Calculated properties

When NbRu4Al3 (space group Pmmm) is calculated with DFT (r2SCAN), the shortest Ru–Al distance is 2.57 angstrom and the shortest Nb–Ru distance is 2.63 angstrom.
When electron transport in Na3Rh(NO2)6 (space group R-3m) is calculated with r2SCAN + spin-orbit coupling (remark: The electrons are so heavy that they may hop rather than move in bands, which the calculation assumes), the S (900 K, doping 1e+18 cm⁻³) is -836 μV K⁻¹, the S (900 K, doping 1e+19 cm⁻³) is -638 μV K⁻¹, the S (900 K, doping 1e+20 cm⁻³) is -439 μV K⁻¹ and the S (900 K, doping 1e+21 cm⁻³) is -238 μV K⁻¹.
When ScP (space group F-43m) is calculated with DFT (r2SCAN), the E_form is -1.2 eV atom⁻¹. In experiments on ScP (Fm-3m), the formation enthalpy is -343 kJ/mol (298 K, Knudsen effusion at 1767-2209 K).
When Li2HgGeO4 (space group I-42m) is calculated with DFT (r2SCAN), the magnetic moment per atom is 0.0 μ_B/atom.
When GeSi2 (space group Imma) is calculated with DFT (r2SCAN), the magnetic moment per atom is 0.0 μ_B/atom.
When Sr2HfS4 (space group Pbam) is calculated with r2SCAN+rVV10, the ΔE_hull is 30 meV atom⁻¹, the E_coh is 5.47 eV atom⁻¹, the density is 4.64 g cm⁻³ and the formation energy with SOC is -2.196 eV atom⁻¹.
When a holmium-on-thorium substitution (Ho_Th) in Rb2SrThS4 (space group P2/m) (growth conditions giving the lowest defect formation energy) is calculated with r2SCAN+rVV10 with HSE06 band edges, the formation energy at the VBM for charge state +1 is 0.73 eV, the formation energy at the VBM for charge state 0 is 0.96 eV and the formation energy at the VBM for charge state -1 is 1.85 eV.
When Cs3Hg2CdCl9 (space group P-3m1) is calculated with hybrid DFT (HSE06), the calculated min. direct gap is 1.74 eV, the calculated fundamental gap including spin–orbit effects is 1.22 eV and the calculated E_g^dir (with SOC) is 1.69 eV.
When ZrSe3 (space group P21/m) (using the r2SCAN-rVV10 relaxed structure) is calculated with G₀W₀@HSE06, the calculated min. direct gap is 1.69 eV.
When MgFe2F6 (space group Pnnm) is calculated with r2SCAN+U, the magnetic moment per atom is 0.0 μ_B/atom.
We ran r2SCAN+rVV10 on Ba4PN (space group P2/m) and found that its basal spacing of the crystal is 7.80 angstrom and its shortest interlayer contact is 5.14 angstrom.
When laffittite (AgHgAsS3) is calculated with DFT (r2SCAN), the static dielectric constant κ is 21.
When Rb8ThMo6O24 (space group C2/c) is calculated with DFT (r2SCAN), the avg. Bader vol. (Rb) is 25.1 Å^3, the avg. Bader vol. (Th) is 17.4 Å^3, the avg. Bader vol. (Mo) is 11.2 Å^3 and the avg. Bader vol. (O) is 17.7 Å^3.
When Hg7S2Se2Te3 (space group R3m) is calculated with DFT (r2SCAN), the lowest optical-branch frequency at the BZ center (negative for an imaginary mode) is 11.22 cm^-1.
When AuInSb (space group P3m1) is calculated with WC (remark: doubtful: it includes the strain energy of another functional's geometry), the E_form is -0.1 eV atom⁻¹.
When Bi2ReO6 (space group Aea2) is calculated with hybrid DFT (HSE06), the maximum absolute site-projected moment within Re spheres is 0.27 Bohr magnetons.
When TaWZn4 (space group F-43m) is calculated with DFT (r2SCAN), the density of states at the Fermi level with spin-orbit coupling is 0.33 per eV per atom and the cohesive energy with SOC is 3.56 eV atom⁻¹.
When electron transport in Ba7SrTi8O24 (space group I4mm) is calculated with r2SCAN + spin-orbit coupling, the S (300 K, doping 1e+18 cm⁻³) is -533 μV K⁻¹, the S (300 K, doping 1e+19 cm⁻³) is -337 μV K⁻¹, the S (300 K, doping 1e+20 cm⁻³) is -159 μV K⁻¹ and the S (300 K, doping 1e+21 cm⁻³) is -35 μV K⁻¹.
When Na2HgGaF8 (space group Cmmm) is calculated with DFT (r2SCAN), the Hg-site μ_spin magnitude (incl. SOC) is 0.31 Bohr magnetons.
When the (110) WMn2Ga surface (space group Fm-3m) (4.1 Å thick) is calculated with DFT-PBEsol, the average nearest-neighbour interatomic distance is 2.429 angstrom, the separation of the film's two opposite outermost atomic planes is 2.720 angstrom and the shortest nearest-neighbor distance is 2.389 angstrom.
We ran r2SCAN+rVV10 on melt-quenched amorphous Ge–Al–La–O (29.1 at.% Ge, 3.4 at.% Al, 1.7 at.% La and 65.8 at.% O) (remark: a learned potential made the glass; this method failed its lab check; its conductivities tend to be low) and found that its harmonic Allen-Feldman heat conductivity at room temperature is 0.604 W m-1 K-1 and its thermal diffusivity at room temperature is 0.309 mm²/s.
When Sc2ZrO (space group Cmmm) is calculated with DFT (r2SCAN), the volume is 18 A^3/atom.
When Cs2LiTbCl6 (space group Fm-3m) is calculated with r2SCAN+rVV10, the average QTAIM charge of Cs is 0.87 e, the average QTAIM charge of Li is 0.92 e, the average QTAIM charge of Tb is 2.11 e and the average QTAIM charge of Cl is -0.80 e.
We ran r2SCAN+U on KBa2SrCrTiRu2O12 (space group Cmme) and found that its density is 6.06 g cm⁻³ and its ΔE vs. competing phases is 50 meV atom⁻¹.
We ran DFT (r2SCAN) on Pd3Pt3Ag2 (space group C2/m) and found that its worst-axis resistivity scaling figure of merit ρ_0 × λ is 12.0 ×10⁻¹⁶ Ω m².
When PoO2 (space group Fm-3m) is calculated with DFT (r2SCAN), the volume is 14 A^3/atom. Experiment gives it a volume of 14.93 Å³/atom (diffraction).
We ran DFT (r2SCAN) on NbS (space group P-6m2) ((10-10) plane strained biaxially by -1%) and found that its DOS near E_F (about ±0.2 eV) is 0.592 states/eV per atom, its average electron speed at the Fermi level is 5.774 10⁵ m/s, its strain energy is 3.580 meV atom⁻¹ and its mean in-plane stress (negative in compression) is -3.738 GPa.
When the (100) Pd5Au surface (space group C2/m) (11.3 Å thick) is calculated with DFT (r2SCAN), the average nearest-neighbour interatomic distance is 2.770 angstrom, the separation of the film's two opposite outermost atomic planes is 9.263 angstrom and the shortest nearest-neighbor distance is 2.756 angstrom.
We ran DFT (r2SCAN) on SrW2O7 (space group P-1) (ISPIN = 1) and found that its density is 6.74 g cm⁻³ and its E_coh is 6.38 eV atom⁻¹.
When TmCuAs2 (space group P4/nmm) is calculated with DFT (r2SCAN), the real part of the dielectric constant at a wavelength of 633 nm is 2.8 and the imaginary part of the dielectric constant at a wavelength of 633 nm is 13.
We ran hybrid DFT (HSE06) on a magnesium-on-lithium substitution (Mg_Li) in LiInMo3O8 (space group P3m1) (remark: further charges may be stable) and found that its (+/0) charge transition level above the VBM is 2.23 eV and its (+/0) charge transition level below the CBM is 0.46 eV.
We ran r2SCAN+rVV10 on melt-quenched amorphous Hf–Sr–Al–O–N (29.3 at.% Hf, 7.4 at.% Sr, 2.3 at.% Al, 43.9 at.% O and 17.1 at.% N) (remark: a learned potential made the glass) and found that its Cahill-Watson-Pohl minimum thermal conductivity at room temperature is 0.83 W m-1 K-1, its high-temperature minimum thermal conductivity (Cahill model) is 0.91 W m-1 K-1, its longitudinal sound velocity is 4.61 km/s and its transverse sound velocity v_t is 2.41 km/s.